Q: What does r2SCAN meta-GGA give for Ga₅Ir₄Ni (P4/mmm)?
A: The volume is 13.5 Å^3/atom.

Task: estimate the optPBE-vdW result for ordered Hg₀.₆Cd₀.₄Se (R3m).
Answer: volume 30.9 Å^3/atom

In the lab, RuSe2 (Pa-3) shows a volume of 17.41 Å³/atom (diffraction).
Q: What does r2SCAN meta-GGA give for ruthenium diselenide (RuSe₂) (Pnnm)?
A: The volume is 18.4 Å^3/atom.

Q: What does DFT (PBEsol) give for Sn₅Pt₂ (R3̄m)?
A: The volume is 23.4 Å^3/atom.

Q: What does r2SCAN meta-GGA give for ordered Sc₂AgGa₀.₅Al₀.₅ (P4/mmm)?
A: The volume is 19.7 Å^3/atom.

Q: What does DFT (PBEsol) give for Al₂CoMn (I4/mmm)?
A: The volume is 12.1 Å^3/atom.

Task: estimate the r2SCAN meta-GGA result for CuPt-ordered GaAlAs2 (R3m).
Answer: volume 22.8 Å^3/atom

Q: What does DFT (PBEsol) give for LiPS (P2₁/m)?
A: The volume is 18.3 Å^3/atom.

Q: What does r2SCAN+rVV10 give for ordered Rb₀.₅Na₀.₅HgI₃ (R3)?
A: The volume is 42.8 Å^3/atom.

Q: What does HSE06 hybrid DFT give for Ta2NbAu6 (R-3m)?
A: The volume is 17.1 Å^3/atom.

Q: What does r2SCAN meta-GGA give for Ta6Rh5Pd (Immm)?
A: The volume is 15.7 Å^3/atom.

Task: estimate the r2SCAN meta-GGA result for MoTlLiO₄ (Cm).
Answer: volume 17.9 Å^3/atom